Computed values

formula; space group; theory; result; experiment
KZnAs; P-6m2; r2SCAN+rVV10; "root-mean-square displacement of K along one axis at 0 K 0.064 angstrom; root-mean-square displacement of Zn along one axis at 0 K 0.047 angstrom; root-mean-square displacement of As along one axis at 0 K 0.047 angstrom"; -
In4Te3; Pnnm; BEEF-vdW; formation energy -0.3 eV per atom; formation enthalpy = -235.5 kJ/mol (powder, 298.15 K, bomb calorimetry of the reaction with Te to InTe)